Na4NpO5 (I4/m): calculated and measured properties

### Formation energy
| source | value | notes |
|---|---|---|
| DFT-PBEsol | -2.205 eV/atom | calculated |
| SevenNet-0 (machine-learned potential) | -2.255 eV/atom | calculated |
| DFT-PBE | -2.206 eV/atom | calculated |
| r2SCAN+rVV10 | -2.46 eV/atom | calculated |
| r2SCAN+U | -2.415 eV/atom | calculated |
| DFT-r2SCAN | -2.438 eV/atom | calculated |
| MACE-MPA-0 (machine-learned potential) | -2.356 eV/atom | calculated |
| expt. | -2300 kJ/mol, or -2.4 eV/atom | formation enthalpy, 298.15 K, solution calorimetry |